Simulation summary

Compound, Space group, System, experiment, Method, Result
Cu2V3(P5TeO20)(PO4), "P1, no. 1", -, -, hybrid DFT (HSE06), calculated bandgap 1.46 eV
RhPdAuBi, "F-43m, no. 216", recoil-free γ-ray resonance absorption by gold-197, -, DFT (r2SCAN), gold quadrupole splitting Δ 0.00 mm/s
Y2SiSe, "I41/amd, no. 141", -, -, DFT (r2SCAN), Vzz at the Y nucleus -5.49 ×10²¹ V/m²; (Vxx − Vyy)/Vzz at the Y site 0.84; Vzz at the Si nucleus -0.66 ×10²¹ V/m²; (Vxx − Vyy)/Vzz at the Si site 0.00; Vzz at the Se nucleus 2.69 ×10²¹ V/m²; (Vxx − Vyy)/Vzz at the Se site 0.00
As2Se3, "P-1, no. 2", "hydrogen in an interstitial position (H_i), in the growth limit that most favours this defect", -, r2SCAN+rVV10 with HSE06 band edges, formation energy for EF in the middle of the band gap 1.67 eV
CsNa2BiBr6, R3, +2.4% biaxial strain in the (0001) plane, -, DFT (PBEsol), elastic strain energy 2.561 meV per atom; average in-plane stress (tensile positive) 0.475 GPa
In2ZnHfN4, "Pm, no. 6", -, -, DFT (PBEsol), softest optical mode frequency at q = 0 (negative if unstable) 78.11 cm^-1
Ba2ZnO3, C2/c, Cr on Zn's site, -, r2SCAN with HSE06 band edges, unpaired-electron count n_unp at a net charge of +4 0.00; unpaired-electron count n_unp at a net charge of +3 1; unpaired-electron count n_unp at a net charge of +2 2; unpaired-electron count n_unp at a net charge of +1 3; unpaired-electron count n_unp at a net charge of 0 4; unpaired-electron count n_unp at a net charge of -1 5
Fe3Cr2Ti(PO4)6, "P1, no. 1", -, -, r2SCAN+U shifted to the HSE06 gap, index of refraction at 52° to the a-axis for a wavelength of 589 nm 1.75; principal refractive index at 589 nm (49° from b) 1.86; refractive index at 24° from [001] at a wavelength of 589 nm 1.96
TiPd2, "I4/mmm, no. 139", -, -, r2SCAN+rVV10, mean density of states in a window of roughly ±0.4 eV centred on EF 0.590 states/eV per atom
Na2Mo2O7, "C2/m, no. 12", (010) surface, -, DFT (r2SCAN), γ_surf 0.27 J/m2
PtAl, "C2/m, no. 12", -, PtAl (P213): formation enthalpy = -199.9 kJ/mol (quoted from the de Boer and Pretorius compilations), MS-PBEl, heat of formation -1.06 eV/atom
MnRhSnO6, "P42nm, no. 102", -, -, hybrid DFT (HSE06), largest unsigned sphere-projected magnetic moment among manganese sites 2.66 μB; largest unsigned sphere-projected magnetic moment among rhodium sites 0.56 μB; largest unsigned sphere-projected magnetic moment among oxygen sites 0.11 μB
Ca2CuZn2As3, "P63/mmc, no. 194", -, -, DFT (r2SCAN), rms atomic displacement of calcium per Cartesian direction at 0 K 0.052 Å; rms atomic displacement of copper per Cartesian direction at 0 K 0.047 Å; rms atomic displacement of zinc per Cartesian direction at 0 K 0.048 Å; rms atomic displacement of arsenic per Cartesian direction at 0 K 0.042 Å
monticellite (CaMgSiO4), "Pnma, no. 62", -, -, r2SCAN0, calculated direct band gap 7.75 eV
Au2CdZn, "P4/mmm, no. 123", -, -, DFT (PBEsol), heat of formation -0.21 eV/atom
LaFeN2, "P3121, no. 152", "(10-10) surface, N termination above La, from the bulk band edges", -, hybrid DFT (HSE06), surface electron affinity (EA) 1.64 eV
BiCd2InO6, R3, -, -, hybrid DFT (HSE06), calculated bandgap 1.62 eV
FePd6Al, Cmmm, -, -, DFT (r2SCAN), worst-axis ρ0λ 17.0 ×10⁻¹⁶ Ω m²; spin polarization P of the electric current 51 %
Tl4VCl6, "P4/mnc, no. 128", -, -, r2SCAN+U+rVV10, magnitude of the V spin magnetic moment with spin-orbit coupling 2.48 μB
La2SeS2, "P-3m1, no. 164", -, -, r2SCAN+rVV10, "lattice contribution to the thermal conductivity along a at 300 K (Boltzmann transport, r2SCAN functional) 3.21 W m-1 K-1; lattice thermal conductivity along the b axis at 300 K (BTE, r2SCAN) 3.21 W m-1 K-1; κL,c(300 K) from DFT (r2SCAN) + phonon BTE 3.75 W m-1 K-1; MFP below which phonons contribute 50% of κ_lat at 300 K (r²SCAN, BTE) 26.6 nm; direction-averaged phonon thermal conductivity of the isotopically pure crystal at 300 K from the Boltzmann transport equation with r2SCAN 3.41 W m-1 K-1; proportion of heat-carrying phonon scattering due to four-phonon interactions in an r2SCAN BTE calculation at 300 K 8.0 %"
La2S3, Pnma, -, "density = 4.9 g/cm³ (α, pycnometry); La2S3 (phase not stated): cohesive energy = 6.04 eV per atom (heats of formation)", r2SCAN+rVV10, ρ_calc 4.98 g/cm³; signed distance to the hull of all other phases (positive above) -77 meV per atom; cohesive energy of the solid 6.08 eV/atom
Sn5Se4S, I4/mmm, -, -, r2SCAN+rVV10, C11 98.0 GPa; C12 59.5 GPa; C13 11.5 GPa; C33 146 GPa; C44 18.3 GPa; C66 67.4 GPa
tavorite LiMn(PO4)F, -, -, -, r2SCAN+U, volume per atom 10.8 Å3/atom
Zr2ZnC, Cmcm, -, -, DFT (r2SCAN), volume per atom 16.3 Å3/atom